Simulation summary

When Ag2SbO4 (space group P4_122) is calculated with r2SCAN shifted to the HSE06 gap, the calculated offset of the absorption onset above the band gap is 0.02 eV, the energy at which direct absorption first reaches 10 per micrometre is 1.55 eV and the limiting efficiency of a 0.5-micrometre-thick solar cell based on the direct absorption spectrum is 32.6 %.
When Hf2NiZnN (space group P4/nmm) is calculated with r2SCAN, the electronic DOS at the Fermi energy is 0.36 per eV per atom.
When P-6m2 MoC(11-20) on I-42m Ag2ZnSnS4(103) is calculated with r2SCAN+rVV10 with HSE06 band edges (remark: this method failed a lab check: a barrier's change between two metals on one substrate), the barrier height Φ_Bn is 0.87 eV and the barrier height Φ_Bp is 0.45 eV.
When BaBiO3 (space group Pm-3m) (pressurized to 4.5 GPa) is calculated with MACE-MPA-0 (machine-learned potential), the volume per atom is 16.7 Å³ per atom. Experimentally, BaBiO3 (C2/m) at ambient pressure has a volume of 16.42 Å³/atom (diffraction).
We ran r2SCAN+rVV10 with HSE06 band edges on arsenic telluride (001) on a cubic germanium telluride (111) substrate and found that its hole barrier from the film into the substrate is -0.906 eV and its electron barrier from the substrate into the film is -0.523 eV.
When ErPt2 on SiGe(001) is calculated with r2SCAN with HSE06 band edges (remark: this method failed its lab check; 4f levels left out), the barrier height Φ_Bn is 0.54 eV and the barrier height Φ_Bp is 0.49 eV.
We ran r2SCAN+rVV10 on the potassium(110)/gadolinium stannate (110) interface (remark: this method failed a lab check: work of separation) and found that its work of separation is 1.49 J/m2.
When Ti2TaAl (space group Cmcm) is calculated with r2SCAN, the formation enthalpy is -0.27 eV/atom.
We ran r2SCAN+U on MgFeSiO4 (space group Pnma) (at 300 K) and found that its median mean free path of heat carriers is 21 nm, its median heat-carrier speed is 4.0 km s⁻¹ and its median phonon lifetime (heat-carrying modes) is 5.4 ps.
We ran r2SCAN on CaGa2S4(010) surface (space group Fddd) (S termination above 2 Ca, from the bulk band edges) and found that its surface ionisation energy is 5.84 eV.
When Ba2OI2 (space group Ibam) is calculated with r2SCAN+rVV10, the average Bader volume of Ba is 28.3 Å^3, the average Bader volume of O is 16.4 Å^3 and the average Bader volume of I is 52.1 Å^3.
When Cs4PbCl6 (space group R-3c) is calculated with r2SCAN+rVV10 (remark: without LO-TO splitting), the highest optical phonon frequency at Γ is 200 cm⁻¹.
When KCuZrF7 (space group Cmcm) is calculated with r2SCAN, the formation enthalpy is -3.23 eV/atom.
We ran r2SCAN+U on Li2FeV(PO4)2(OH)2 (space group P-1) and found that its formation enthalpy is -2.26 eV/atom.
When MoAlB MAB phase is calculated with r2SCAN, the volume per atom is 11.6 Å³ per atom. Experimentally, it has a volume of 11.61 Å³/atom (diffraction).
We ran r2SCAN on BaMg6Zn4 (space group P-6m2) and found that its volume per atom is 21.8 Å³ per atom.
When Sr5Ag (space group C2/m) is calculated with r2SCAN, the volume per atom is 47.4 Å³ per atom.
We ran r2SCAN+U on LiSrTiF6 (space group Cc) and found that its E_above_hull is 18 meV per atom and its density is 3.43 g/cc.
When AuBe5-type UNi5 (+1% (001) biaxial strain) is calculated with GAM (remark: without LO-TO splitting), the highest optical phonon frequency at Γ is 375 cm⁻¹.
We ran r2SCAN on cubic SrZrO3 and found that its elastic shear modulus is 98 GPa and its Young's modulus is 245 GPa. As measured, SrZrO3 (perovskite, Pnma) has a Young's modulus of 170 GPa.
When BiMgIn2O6 (space group R3) is calculated with HSE06, the maximum absolute local magnetic moment on O (atomic-sphere integration) is 0.18 Bohr magnetons and the maximum absolute local magnetic moment on Bi (atomic-sphere integration) is 0.12 Bohr magnetons.
When TlRh5S8 (space group P-1) (temperature: 600, bands: hse06, carriers: holes, doping: 19) is calculated with strained cells' stresses (r2SCAN), the longitudinal modulus M passed to AMSET is 119 GPa.
When Ca vacancy in Ca2Al2O5 (space group Fmmm) is calculated with r2SCAN with HSE06 band edges (remark: further charges may be stable), the unpaired electron count at charge -1 is 1 and the unpaired electron count at charge -2 is 0.00.
We ran r2SCAN on the (001) surface of CaWO4 (space group I41/a) (ending in 2 O over CaW, from the bulk band edges) and found that its surface ionisation energy is 7.92 eV.